DFT results

formula  symmetry  system  method  remark  volume [Å³ per atom]  expt.
W$_7$S$_{30}$  P1, No. 1  -  HSE06+D3  -  21.4  -
MnVNbZr  P4/mmm, No. 123  superlattice period 1 + 1  MACE-MPA-0 (machine-learned potential)  -  16.2  -
BAs (boron monoarsenide)  P6$_3$/mmc, No. 194  -  GFN1-xTB (tight binding)  doubtful: it relaxed to a cell whose proportions differ from the given one's by over 8%  11.5  BAs (F-43m): volume = 13.63 Å³/atom (diffraction)
Ba2ThAg2Se5  C2/m  -  PET-OMat-S (machine-learned potential)  -  29.8  -
MgLa  Imma, No. 74  -  DFT-r2SCAN  -  30.8  MgLa (Pm-3m): volume = 31.17 Å³/atom (diffraction)
V$_2$HfSrO$_8$  P$\bar{3}$m1, No. 164  -  r2SCAN0  -  15.3  -
Al$_3$Pt$_2$  P6$_3$/mmc, No. 194  at 6 GPa  PET-OMat-S (machine-learned potential)  -  16.7  -
GaAs$_{0.927}$N$_{0.073}$  F$\bar{4}$3m, No. 216  random-alloy phase  DFT-r2SCAN  -  21.7  -
PaOBr  R-3m  -  r2SCAN+rVV10  -  22.2  -
Sr$_3$WO$_6$ (tristrontium tungstate)  C2/m, No. 12  (010) biaxial strain, ε = +2%  DFT-HSE06  -  15.3  -
Ga$_2$TlLi$_3$O$_6$  Cmc2$_1$, No. 36  -  r2SCAN+rVV10  -  11.2  -
Si$_7$C  Pmm2, No. 25  uniaxial strain ε = -2.4% along [100]  LAK  -  17.2  -
CoCuF$_5$  C2/c, No. 15  -  r2SCAN+U  -  12.4  -
InTiHf$_2$N  P4/mmm, No. 123  -  DFT-r2SCAN  -  16.7  -
Ru2Rh  P-6m2  -  DFT-PBEsol  -  13.4  -
Al$_3$P$_2$Sb  I$\bar{4}$m2, No. 119  -  DFT-PBEsol  -  23.0  -
Ta$_4$SiC$_2$As  P$\bar{6}$m2, No. 187  -  DFT-r2SCAN  -  14.0  -
Co$_2$PdRu$_2$Mn  P4mm, No. 99  -  r2SCAN+rVV10  not the ground state; doubtful: it relaxed to a cell whose proportions differ from the given one's by over 8%  13.4  -
ZnNa$_2$GeTe$_4$  I$\bar{4}$, No. 82  -  DFT-r2SCAN  -  33.6  -
Ru$_3$Y$_4$Li  P4/mmm, No. 123  -  DFT-r2SCAN  -  20.3  -
Pb$_3$ZnS$_3$Se  R3m, No. 160  -  optB86b-vdW  -  24.2  -
CsCl-type caesium bromide  Pm$\bar{3}$m, No. 221  (110) biaxial strain, ε = -0.8%  DFT (LDA)  -  35.0  -
C$_2$H$_6$N$_4$Se$_2$  P2$_1$/c, No. 14  at 3 GPa  rVV10  -  10.2  -
Sc$_8$ON$_7$  Fm$\bar{3}$m, No. 225  -  DFT-r2SCAN  -  11.3  -
ZrPd6Pt2  P42/mnm  -  DFT-r2SCAN  -  15.5  -
SrBa$_4$O$_4$  I4mm, No. 107  -  DFT-r2SCAN  -  23.3  -
Sr4P3N  Cm  -  r2SCAN+SOC  -  31.3  -
GaInLi$_2$O$_4$  P2/m, No. 10  -  DFT-r2SCAN  -  9.9  -
Au$_3$Pt  P4/mmm, No. 123  -  DFT-PBEsol  -  16.5  -
SrNbO3  Pnma  -  DFT-r2SCAN  -  13.1  volume = 13.07 Å³/atom (diffraction)
Cu2SnTe3  Imm2  -  DFT-r2SCAN  -  28.7  -
W2InGaO8  Imm2  -  MACE-MPA-0 (machine-learned potential)  -  12.0  -